DFT results

Fe₂NbS₃ in P2₁/m by r²SCAN+rVV10 → site moments (Nb) -0.48 μB
AcMg₂Bi₂ in P-3m1 by r²SCAN+rVV10 → bulk modulus 45 GPa
3C-silicon carbide, v_{Si}-Al_{Si} pair by DFT-HSE06 (remark: Al_Si–v_Si(-1) can rearrange into a lower defect; Al_Si–v_Si can rearrange into a lower defect; v_Si can rearrange into a lower defect) → binding energy (positive if they attract) (Fermi level at mid-gap) -0.10 eV
NaTl2CeBr6 in P21/c by r²SCAN+U → energy above hull 23 meV/atom, density 5.03 g/cm³
SrRh₂B₂ in Fddd by DFT-r2SCAN → highest phonon energy 92 meV
Sr2(PO4)I in P21/c by DFT-r2SCAN → electron Frohlich coupling 3.07, electron polaron binding 100 meV, electron polaron mass 0.79 m_e, hole Frohlich coupling 7.38, mean longitudinal polar phonon 31 meV
FrBiO₃ in R-3 by DFT-HSE06 → calculated band gap 2.3 eV
YRu₂Sb₂ in I4/mmm by DFT-PBEsol → resistivity times mean free path, ρλ (in the basal plane) 25.07 10⁻¹⁶ Ω m², resistivity times mean free path, ρλ (along c) 12.42 10⁻¹⁶ Ω m², Poisson's ratio (Hill average) 0.355, longitudinal speed of sound in a polycrystal 4.660 km/s, transverse speed of sound in a polycrystal 2.211 km/s, elastic Debye temperature 270.3 K
LaNi₄Zn in F-43m by DFT-r2SCAN → states at the Fermi level per eV per atom of its element (La 5d) 0.16, states at the Fermi level per eV per atom of its element (La 4f) 0.067, states at the Fermi level per eV per atom of its element (Ni 3d) 0.51, states at the Fermi level per eV per atom of its element (Zn 3d) 0.002
Y₃Pt₄Ge₂ in C2/m by DFT-r2SCAN → colour CIELAB (L*) 72, colour CIELAB (a*) 8, colour CIELAB (b*) 1, colour CIELAB (C*) 8
Li₂BaSnTe₂Se₂ in Fmm2, at the lattice parameters of Li₂SrSnTe₂Se₂ by DFT-PBEsol → lowest optical phonon at the zone centre (negative if imaginary) 47.18 cm⁻¹
C₁₂H₁₁ClN₂O in P2₁ by r²SCAN+rVV10 → energy above hull 252 meV/atom, cohesive energy 4.99 eV/atom, density 1.49 g/cm³
Cu₂Ga₂TeSe₃ in C2 by r²SCAN + SOC (remark: The undoped crystal's own electrons and holes change the coefficient by 10 μV/K or more up to 10¹⁸ per cm³ at 600 K and up to 10¹⁹ at 900 K, and the second set's often at heavier doping and lower temperature too. Those values, of which some even have their sign reversed, hang on the gap, and on giving electrons and holes the same relaxation time. r2SCAN usually makes a gap too narrow. HSE06 gives these bands a gap of 1.22 eV) → undoped Seebeck coefficient (300 K) -657 μV/K, undoped Seebeck coefficient (600 K) -332 μV/K, undoped Seebeck coefficient (900 K) -217 μV/K
ZnCr₂O₄ (zinc chromite) in Fd-3m by r²SCAN+U → energy above hull 0.0 meV/atom, density 5.36 g/cm³ [experiment: density = 5.29 g/cm³ (298 K)]
K₂YPuSe₄ in P2/m by r²SCAN+rVV10 → nearest neighbours (Y–Se) 2.88 Å, nearest neighbours (Pu–Se) 2.93 Å, nearest neighbours (K–Se) 3.26 Å
double perovskite Ca₂InOsO₆ by r²SCAN shifted to the HSE06 gap → calculated onset above band gap 0.33 eV, onset of direct absorption at 10 per μm 2.96 eV, direct absorption at 589 nm 0.00 per μm, efficiency of an ideal solar cell 0.5 μm thick by direct absorption 7.7 %
SrAgAs in P21/m by DFT-r2SCAN → electrons per atom (filled shells, Ag 4d) 9.9, band centre from the Fermi level (filled shells, Ag 4d) -4.86 eV, electrons per atom (filled shells, As 4s) 1.8, band centre from the Fermi level (filled shells, As 4s) -10.73 eV, electrons per atom (filled shells, As 4p) 4.6, band centre from the Fermi level (filled shells, As 4p) -2.41 eV
CaIrP in P-6m2 by PET-OMat-S (machine-learned potential) → shear modulus (Hill average) 43.39 GPa, Young's modulus (Hill average) 114.2 GPa, elastic constant C11 220.2 GPa, elastic constant C12 126.6 GPa, elastic constant C13 48.21 GPa, elastic constant C33 120.7 GPa
Co3CuN in Pm-3m by DFT-r2SCAN → magnetisation 1.11 T, spin polarisation at Fermi level -50 %
Ni₆In₂C in P4/mmm by DFT-r2SCAN → plasma frequency 3.32 eV, rms Fermi velocity 2.70 ×10⁵ m/s, resistivity times mean free path 14.2 ×10⁻¹⁶ Ω m², lowest plasma frequency 3.04 eV, highest plasma frequency 3.46 eV, resistivity times mean free path along best axis 13.2 ×10⁻¹⁶ Ω m²
NiO (nickel oxide) in R-3m, [1-100] axis strained uniaxially by -1% by DFT-HSE06 (remark: doubtful: the k-points may have missed a band edge, or a crossing of bands) → calculated band gap 4.6 eV [experiment: unstrained NiO (R-3m): band gap = 3.5 eV (4 K, optical reflectivity)]
BaLaCu₄ in P6/mmm by DFT-PBEsol → resistivity times mean free path, ρλ (along c) 28.94 10⁻¹⁶ Ω m², Poisson's ratio (Hill average) 0.364, longitudinal speed of sound in a polycrystal 3.402 km/s, transverse speed of sound in a polycrystal 1.575 km/s, elastic Debye temperature 189.6 K
Li2Ca3MgSi2N6 in C2/m by DFT-r2SCAN → nearest neighbours (Si–N) 1.71 Å, nearest neighbours (Li–N) 2.08 Å, nearest neighbours (Mg–N) 2.16 Å, nearest neighbours (Ca–N) 2.30 Å
ZnPd2PtO6 in Cmmm by DFT-r2SCAN → rms displacement at 298 K (Zn, a) 0.119 Å, rms displacement at 298 K (Zn, b) 0.085 Å, rms displacement at 298 K (Zn, c) 0.078 Å, rms displacement at 298 K (Pd, a) 0.051 Å, rms displacement at 298 K (Pd, b) 0.054 Å, rms displacement at 298 K (Pd, c) 0.056 Å